The electron affinity of thallium is 31 kJ/mol.

The electron affinity of lead is 34 kJ/mol.

Bismuth has an electron affinity of 91 kJ/mol.

The electron affinity of the astatine atom is 233 kJ/mol.